With r2SCAN, harmonic, we obtain for YNb2N4 (space group Cmcm) an edge wavenumber ratio ν_high/ν_low for the first gap in the r2SCAN lattice vibration spectrum (1 in the absence of a gap) of 1.02, a vibrational zero-point energy at the r²SCAN level of 66.7 meV per atom and a phonon entropy at 298 K calculated with r2SCAN of 135.8 J/(mol K).

With PBEsol+DMFT, we obtain for MnAlSi (space group P4/nmm) a Sommerfeld parameter γ of 39.81 mJ/(mol K²).

With a learned potential, harmonic, on a structure that the potential relaxed and DFT didn't, we obtain for Pb2La2O7 (space group Fd-3m) an upper edge divided by lower edge of the lowest-frequency gap in the phonon spectrum computed with a machine-learning force field (1 without a gap) of 1.03, a zero-point energy from a machine-learned potential of 55.0 meV per atom and a harmonic lattice entropy at 298 K from ML force field phonons of 256 J/(mol K).

With r2SCAN, we obtain for MoPtSi (space group Pnma) a hull distance of 71 meV per atom, a cohesion energy of 5.83 eV atom⁻¹, an electronic density of states at the Fermi level N(EF) of 0.41 per eV per atom, a Sommerfeld parameter γ from the bare DOS at EF of 2.91 mJ/(mol K²), a density of 12.24 g cm⁻³ and a formation energy E_f calculated with spin–orbit coupling (SOC) of -0.490 eV atom⁻¹.

Calculations on Yb2Os2O7 (space group Imma) with r2SCAN yield a hull distance of 46 meV per atom, a cohesion energy of 5.80 eV atom⁻¹, an electronic density of states at the Fermi level N(EF) of 0.83 per eV per atom, a Sommerfeld parameter γ from the bare DOS at EF of 21.6 mJ/(mol K²), a density of 10.6 g cm⁻³ and a formation energy E_f calculated with spin–orbit coupling (SOC) of -2.165 eV atom⁻¹.

With r2SCAN, we obtain for La2CoSi (space group Amm2) a hull distance of 107 meV per atom, a cohesion energy of 4.70 eV atom⁻¹, an electronic density of states at the Fermi level N(EF) of 0.80 per eV per atom, a Sommerfeld parameter γ from the bare DOS at EF of 7.52 mJ/(mol K²) and a density of 6.11 g cm⁻³.

Calculations on Ga4O5 (space group C2/m) with PET-MAD, harmonic, on a structure that the potential relaxed and DFT didn't yield an upper edge divided by lower edge of the lowest-frequency gap in the phonon spectrum computed with a machine-learning force field (1 without a gap) of 1, a zero-point energy from a machine-learned potential of 67.8 meV per atom and a harmonic lattice entropy at 298 K from ML force field phonons of 170.1 J/(mol K).

With PBEsol+DMFT, we obtain for Mo (space group Im-3m) (-1% uniaxial strain along [110]) a Sommerfeld parameter γ of 1.516 mJ/(mol K²). Experimentally, unstrained Mo (Im-3m) has a Sommerfeld coefficient of 1.83 mJ/(mol K²) (natural isotopic composition).

Calculations on a (0001) film of Fe2Co3 (about 10 Å thick ({111} on the underlying cubic axes)) with PBEsol+DMFT (remark: not the ground state) yield a Sommerfeld parameter γ of 86.10 mJ/(mol K²).

With PBEsol+DMFT, we obtain for Rh3NiGa2 (space group P-3m1) a Sommerfeld parameter γ of 25.494 mJ/(mol K²).

Calculations on HfVCrC (space group P4/nmm) (double counting: fixed, bands: pbesol, kelvin: 600) with PBEsol+DMFT at 600 K with a fixed double counting yield a spectral weight on magnetic ions normalised to the total at the poorer edge of the DMFT energy gap, assigned 0 if there is no gap or a broad band sets it of 0.00 % and an electronic heat capacity coefficient by DMFT of 13.6 mJ/(mol K²).

With r2SCAN, we obtain for Y2CoGa3 (space group Cm) a hull distance of 58 meV per atom, a cohesion energy of 4.16 eV atom⁻¹, an electronic density of states at the Fermi level N(EF) of 0.44 per eV per atom, a Sommerfeld parameter γ from the bare DOS at EF of 6.24 mJ/(mol K²) and a density of 6.33 g cm⁻³.

Calculations on xenotime yttrium phosphate (YPO4) with r2SCAN yield a lattice vibrational entropy at 50 K of 3.6 J/(mol K), a lattice vibrational entropy at 100 K of 19.2 J/(mol K), a lattice vibrational entropy at 200 K of 58.2 J/(mol K), a lattice vibrational entropy at 298 K of 93.0 J/(mol K), a lattice vibrational entropy at 600 K of 174.0 J/(mol K) and a lattice vibrational entropy at 1000 K of 243.6 J/(mol K). As measured, YPO4 (I41/amd) has a standard entropy of 93.84 J/(mol K) (298.15 K, experimental value quoted from Gavrichev et al. 2010).

With r2SCAN, we obtain for Ca2Au3Ga4Sn (space group P-4m2) a hull distance of 24 meV per atom, a cohesion energy of 3.45 eV atom⁻¹, an electronic density of states at the Fermi level N(EF) of 0.34 per eV per atom, a Sommerfeld parameter γ from the bare DOS at EF of 8.0 mJ/(mol K²), a density of 8.50 g cm⁻³ and a formation energy E_f calculated with spin–orbit coupling (SOC) of -0.566 eV atom⁻¹.

Calculations on BiTeCl (space group P63mc) with r2SCAN+rVV10 yield a molar heat capacity at constant volume at 50 K of 39.3 J/(mol K), a molar heat capacity at constant volume at 100 K of 61.5 J/(mol K), a molar heat capacity at constant volume at 200 K of 71.1 J/(mol K), a molar heat capacity at constant volume at 298 K of 73.2 J/(mol K), a molar heat capacity at constant volume at 600 K of 74.4 J/(mol K) and a molar heat capacity at constant volume at 1000 K of 74.7 J/(mol K).

Calculations on amorphous Fe58Nb20Cr11Sc11 with r2SCAN (remark: a learned potential made the glass) yield a vibrational entropy at room temperature of 3.82 k_B per atom and a zero-point energy (ZPE) of 33.5 meV per atom.

Calculations on Rh2CrGe (space group Fm-3m) with r2SCAN yield a hull distance of 58 meV per atom, a cohesion energy of 4.95 eV atom⁻¹, an electronic density of states at the Fermi level N(EF) of 0.48 per eV per atom, a Sommerfeld parameter γ from the bare DOS at EF of 4.56 mJ/(mol K²) and a density of 9.98 g cm⁻³.

Calculations on Ti2MoAl2 (space group C2/m) with r2SCAN yield a hull distance of 85 meV per atom, a cohesion energy of 4.76 eV atom⁻¹, an electronic density of states at the Fermi level N(EF) of 0.66 per eV per atom, a Sommerfeld parameter γ from the bare DOS at EF of 7.75 mJ/(mol K²) and a density of 5.14 g cm⁻³.

With PBEsol+DMFT, we obtain for HfVW2N2 (space group Amm2) a Sommerfeld parameter γ of 8.754 mJ/(mol K²).

Calculations on Ca5La (space group P-6m2) with r2SCAN yield a hull distance of 5 meV per atom, a cohesion energy of 2.39 eV atom⁻¹, an electronic density of states at the Fermi level N(EF) of 0.46 per eV per atom, a Sommerfeld parameter γ from the bare DOS at EF of 6.54 mJ/(mol K²) and a density of 2.21 g cm⁻³.

Calculations on Sr3Mg2Zn7 (space group R-3m) with r2SCAN yield a hull distance of 43 meV per atom, a cohesion energy of 1.77 eV atom⁻¹, an electronic density of states at the Fermi level N(EF) of 0.44 per eV per atom, a Sommerfeld parameter γ from the bare DOS at EF of 12.4 mJ/(mol K²) and a density of 4.90 g cm⁻³.

Calculations on AgMgZn2Se4 (space group I-42m) with r2SCAN+rVV10 yield a lattice vibrational entropy at 50 K of 53.6 J/(mol K), a lattice vibrational entropy at 100 K of 126.4 J/(mol K), a lattice vibrational entropy at 200 K of 236.8 J/(mol K), a lattice vibrational entropy at 298 K of 310.4 J/(mol K), a lattice vibrational entropy at 600 K of 445.6 J/(mol K) and a lattice vibrational entropy at 1000 K of 547.2 J/(mol K).

With r2SCAN, we obtain for double perovskite Sr2YBiO6 a molar heat capacity at constant volume at 50 K of 43 J/(mol K), a molar heat capacity at constant volume at 100 K of 105 J/(mol K), a molar heat capacity at constant volume at 200 K of 176 J/(mol K), a molar heat capacity at constant volume at 298 K of 208 J/(mol K), a molar heat capacity at constant volume at 600 K of 237 J/(mol K) and a molar heat capacity at constant volume at 1000 K of 245 J/(mol K).

With r2SCAN, we obtain for Gd5O4(SeO3)2Br3 (space group C2/m) a molar heat capacity at constant volume at 50 K of 124 J/(mol K), a molar heat capacity at constant volume at 100 K of 236 J/(mol K), a molar heat capacity at constant volume at 200 K of 356 J/(mol K), a molar heat capacity at constant volume at 298 K of 414 J/(mol K), a molar heat capacity at constant volume at 600 K of 472 J/(mol K) and a molar heat capacity at constant volume at 1000 K of 488 J/(mol K).